First-principles data

compound, space group, method, result, experiment
tetragonal LuMn₂Ge₂, #139, r2SCAN, largest spin moment within a sphere 3.37 μB, "ordered moment = 2.32 μB (polycrystal, for Mn, 2 K, neutron powder diffraction)"
FeAu4, I4/m, r2SCAN, largest spin moment within a sphere 3.38 μB, -
orthorhombic ZrTi₁₂Sn₃, #47, r2SCAN, largest spin moment within a sphere 0.83 μB, -
orthorhombic V₂Pd₅Au, #55, r2SCAN, largest spin moment within a sphere 2.05 μB; best other order less best altermagnet -24 meV per magnetic atom, -
orthorhombic FeRu₅Ga₆, #71, r2SCAN, largest spin moment within a sphere 3.04 μB, -
monoclinic Bi₂NiScO₆, #7, r²SCAN+U, largest spin moment within a sphere 1.70 μB; mean spin splitting in the top 1 eV of filled states 0.037 eV; mean spin splitting in the bottom 1 eV of empty states 0.029 eV; best other order less best altermagnet 4.7 meV per magnetic atom, -
trigonal VCrGaC, #164, r2SCAN, largest spin moment within a sphere 1.82 μB, -
trigonal CaCu₂F₉, #150, r2SCAN, largest spin moment within a sphere 0.86 μB; best other order less best altermagnet -61 meV per magnetic atom, -